r²SCANh predicts that orthorhombic rubidium tetrachlorocuprate (Rb₂CuCl₄) (Cmce) has a lattice constant a of 15.639 Å, a lattice constant b of 7.160 Å and a lattice constant c of 7.160 Å. Experimentally, Rb2CuCl4 (Cmce) has a = 15.534, b = 7.197, c = 7.187 Å (diffraction, on the paper's own axes).

DFT (PBEsol) predicts that tetragonal CaSn₂Sb (P4/mmm) ((001) biaxial strain, ε = -3%) has a lowest optical phonon at the zone centre (negative if imaginary) of 61.41 cm⁻¹.

r²SCAN+rVV10 predicts that δ-NbN (100) deposited on cubic TaC (100) has a work of separation of 3.56 J/m², a shortest distance across of 2.20 Å and a contact potential of -0.36 eV.

DFT (PBEsol) predicts that CsKBr2 (Fm-3m) has a lowest optical phonon at the zone centre (negative if imaginary) of 67.07 cm⁻¹, a mean electronic relative permittivity of 3.077, a long-wavelength refractive index (mean over directions) of 1.754 and a birefringence (extraordinary less ordinary index) of 0.000.

r²SCAN with HSE06 band edges gives a beryllium vacancy defect (Vac_Be) in orthorhombic BeGeN₂ (Pna2₁) (remark: further charges may be stable) a transition level above valence band (-1/-2) of 1.96 eV and a transition level below conduction band (-1/-2) of 3.07 eV.

r²SCAN+DMFT at 1500 K with a fixed double counting, paramagnetic gives Co3Ni (P63/mmc) (double counting: fixed, bands: r2scan, kelvin: 1500) a paramagnet's gap by DMFT of 0.0 eV, a paramagnet's largest lasting local moment along one axis by DMFT of 0.95 μB and a largest instantaneous local moment along one axis by DMFT of 1.59 μB.

r2SCAN meta-GGA gives hexagonal Sc₃NiCu₂Zn₃ (P6̄2m) a shear modulus of 32.1 GPa, a Young's modulus of 87.2 GPa, a Poisson ratio of 0.36, a density of 6.01 g/cm³, a hydrostatic bulk modulus of 103 GPa and a universal anisotropy index of 1.9.

r2SCAN meta-GGA gives monoclinic Rh₆BSb₂ (C2/m) a states at Fermi level with spin-orbit coupling of 0.69 per eV per atom.

r2SCAN meta-GGA predicts that tetragonal RuTi₂ (I4/mmm) (remark: without LO-TO splitting) has a highest zone-center phonon of 346 cm⁻¹.

r2SCAN meta-GGA predicts that tetragonal ordered Zr₂.₅Ti₀.₅Pd₂ (P4/mmm) has a magnetic moment of 0.09 μB per atom.

r2SCAN meta-GGA predicts that K7SrGd2B15O30 (R32) has a nearest neighbours (B–O) of 1.33 Å, a nearest neighbours (Gd–O) of 2.24 Å, a nearest neighbours (Sr–O) of 2.54 Å and a nearest neighbours (K–O) of 2.76 Å.

DFT (PBEsol) gives kesterite Ag₂ZnSiSe₄ a bulk modulus of 62 GPa.

r2SCAN meta-GGA gives Y3RuGe3 (C2/m) an absorption of a small sphere in water (400 to 700 nm) of 13 μm²/μm³ and an absorption of a small sphere in water (700 to 1350 nm) of 7.2 μm²/μm³.

r2SCAN meta-GGA gives hexagonal Rh₆ZnP₄ (P6̄m2) a formation energy of -0.69 eV per atom.

r²SCAN+rVV10 gives monoclinic GeAsSe (C2/m) an energy above hull of 59 meV/atom, a cohesive energy of 3.42 eV/atom and a density of 5.04 g/cm³. Experiment gives GeAsSe (Pnna) a density of 5.03 g/cm³ (X-ray density, X-ray diffraction).

r²SCAN+rVV10 predicts that orthorhombic Al₂HfSe₅ (Pnma) has a calculated least direct gap of 1.19 eV.